According to r2SCAN, Ca2Pt3AuZn4 (P-4m2) has a formation energy relative to the convex hull of 48 meV per atom, an atomisation energy per atom of 3.76 eV/atom, a density of states at the Fermi level of 0.33 per eV per atom, a band-structure Sommerfeld coefficient γ_band of 7.7 mJ/(mol K²), a ρ of 10.05 g/cm³ and a formation energy with SOC of -0.684 eV/atom.
According to r2SCAN, V3AuC (Pm-3m) has a formation energy relative to the convex hull of 23 meV per atom, an atomisation energy per atom of 5.39 eV/atom, a density of states at the Fermi level of 0.31 per eV per atom, a band-structure Sommerfeld coefficient γ_band of 3.70 mJ/(mol K²), a ρ of 9.30 g/cm³ and a formation energy with SOC of -0.399 eV/atom.
At the r2SCAN+rVV10 level, TiOF2 (C2221) shows a Cv(50 K) of 10.0 J/(mol K), a Cv(100 K) of 31.2 J/(mol K), a Cv(200 K) of 62.4 J/(mol K), a Cv(298 K) of 77.6 J/(mol K), a Cv(600 K) of 92.8 J/(mol K) and a Cv(1000 K) of 97.2 J/(mol K).
According to r2SCAN, TiFe6Ge (P4/mmm) has a formation energy relative to the convex hull of 96 meV per atom, an atomisation energy per atom of 4.67 eV/atom, a density of states at the Fermi level of 0.58 per eV per atom, a band-structure Sommerfeld coefficient γ_band of 10.88 mJ/(mol K²) and a ρ of 7.67 g/cm³.
According to r2SCAN, Ti2W3 (R-3m) has a formation energy relative to the convex hull of 23 meV per atom, an atomisation energy per atom of 6.70 eV/atom, a density of states at the Fermi level of 1.03 per eV per atom, a band-structure Sommerfeld coefficient γ_band of 12.15 mJ/(mol K²), a ρ of 13.48 g/cm³ and a formation energy with SOC of -0.026 eV/atom.
At the r2SCAN level, Ca2PdIn8 (P4/mmm) shows a formation energy relative to the convex hull of 19 meV per atom, an atomisation energy per atom of 2.94 eV/atom, a density of states at the Fermi level of 0.39 per eV per atom, a band-structure Sommerfeld coefficient γ_band of 10.2 mJ/(mol K²) and a ρ of 6.83 g/cm³.
At the PBEsol+DMFT level, Ir3Co4 (I4/mmm) shows a γ of 96.32 mJ/(mol K²).
At the r2SCAN level, Ag6ZrF12 (R-3) shows a formation energy relative to the convex hull of 31 meV per atom, an atomisation energy per atom of 3.72 eV/atom, a density of states at the Fermi level of 0.46 per eV per atom, a band-structure Sommerfeld coefficient γ_band of 20.7 mJ/(mol K²) and a ρ of 5.51 g/cm³.
At the r2SCAN level, NdPdP (P63/mmc) shows a formation energy relative to the convex hull of 0.0 meV per atom, a density of states at the Fermi level of 0.30 per eV per atom, a band-structure Sommerfeld coefficient γ_band of 2.10 mJ/(mol K²) and a ρ of 7.72 g/cm³.
According to PBEsol+DMFT, WRuCoNi (Pmmm) has a γ of 18.156 mJ/(mol K²).
According to r2SCAN, ZrPtZn (P-62m) has a formation energy relative to the convex hull of 12 meV per atom, an atomisation energy per atom of 5.18 eV/atom, a density of states at the Fermi level of 0.54 per eV per atom, a band-structure Sommerfeld coefficient γ_band of 3.84 mJ/(mol K²), a ρ of 11.2 g/cm³ and a formation energy with SOC of -0.899 eV/atom.
According to r2SCAN, YCu2As2O4Te2 (C2/m) has a formation energy relative to the convex hull of 85 meV per atom, an atomisation energy per atom of 4.43 eV/atom, a density of states at the Fermi level of 0.18 per eV per atom, a band-structure Sommerfeld coefficient γ_band of 4.8 mJ/(mol K²), a ρ of 5.77 g/cm³ and a formation energy with SOC of -1.377 eV/atom.
According to PBEsol+DMFT, Co2Ag2Cu3 (R3m) has a γ of 94.29 mJ/(mol K²).
According to PBEsol+DMFT, CoNi4 (I4/m) has a γ of 137.85 mJ/(mol K²).
According to r2SCAN, Y6C3Se2 (C2/m) has a formation energy relative to the convex hull of 0.0 meV per atom, an atomisation energy per atom of 5.92 eV/atom, a density of states at the Fermi level of 0.34 per eV per atom, a band-structure Sommerfeld coefficient γ_band of 8.9 mJ/(mol K²) and a ρ of 5.12 g/cm³.
In experiments on CoCr2O4 (Fd-3m), the heat capacity is 130.1 J/(mol K) (powder, 298.15 K, DSC). At the r2SCAN+U, quasi-harmonic to first order, at constant pressure, with the electrons' part, if any level, spinel CoCr2O4 (Fd-3m) shows a constant-pressure heat capacity Cp at 300 K calculated with r2SCAN+U of 127.4 J/(mol K).